{"compound": "C14H16CuN6S2", "space_group": "Cmc21", "method": "r2SCAN+rVV10", "ρ [g cm⁻³]": 1.60}
{"compound": "ZrO2", "space_group": "Pca21", "method": "r2SCAN meta-GGA", "theoretical minimum direct band gap [eV]": 4.52, "measured": "ZrO2 (monoclinic, P21/c): smallest direct gap 5.3 eV (electron energy loss spectroscopy)"}
{"compound": "ZrV2Mo", "space_group": "Immm", "method": "r2SCAN meta-GGA", "main component V_zz of the EFG tensor at Zr [×10²¹ V/m²]": -5.59, "asymmetry parameter of the electric field gradient at Zr": 0.02, "absolute value of the nuclear quadrupole coupling constant of zirconium [MHz]": 23.8, "highest Zr NQR frequency [MHz]": 7.14, "main component V_zz of the EFG tensor at V [×10²¹ V/m²]": 0.47, "asymmetry parameter of the electric field gradient at V": 0.25}
{"compound": "BaFScSe₂", "space_group": "#123", "system": "conduction electrons", "method": "r2SCAN+SOC", "largest ratio of power factor to scattering time at room temperature [×10¹⁰ W/(m K² s)]": 4.6, "largest ratio of power factor to scattering time at 600 K [×10¹⁰ W/(m K² s)]": 13, "largest ratio of power factor to scattering time at 900 K [×10¹⁰ W/(m K² s)]": 24}
{"compound": "SrCuSn2", "space_group": "Cmcm", "method": "r2SCAN meta-GGA", "spectral reflectance R(λ) at 450 nm [%]": 45, "spectral reflectance R(λ) at 550 nm [%]": 50, "spectral reflectance R(λ) at 633 nm [%]": 49, "spectral reflectance R(λ) at 650 nm [%]": 49}
{"compound": "amorphous Co60Fe20B20", "method": "r2SCAN meta-GGA", "remark": "a learned potential made the glass", "vibrational specific heat (harmonic, T = 100 K) [kJ/(kg K)]": 0.226, "vibrational specific heat (harmonic, T = 150 K) [kJ/(kg K)]": 0.323, "vibrational specific heat (harmonic, T = 200 K) [kJ/(kg K)]": 0.382, "vibrational specific heat (harmonic, T = 250 K) [kJ/(kg K)]": 0.418, "vibrational specific heat (harmonic, T = 300 K) [kJ/(kg K)]": 0.442, "vibrational specific heat (harmonic, T = 400 K) [kJ/(kg K)]": 0.470}
{"compound": "Pnma NiSi(001) on Fm-3m SrSe(100)", "method": "r2SCAN+rVV10", "remark": "this method failed a lab check: work of separation", "work of interfacial separation [J/m²]": 0.83}
{"compound": "aragonite calcium carbonate", "space_group": "#62", "system": "Na dopant on a Ca site", "method": "r2SCAN with HSE06 band edges", "remark": "further charges may be stable", "unpaired-electron count n_unp at a net charge of 0": 1, "unpaired-electron count n_unp at a net charge of -1": 0.00}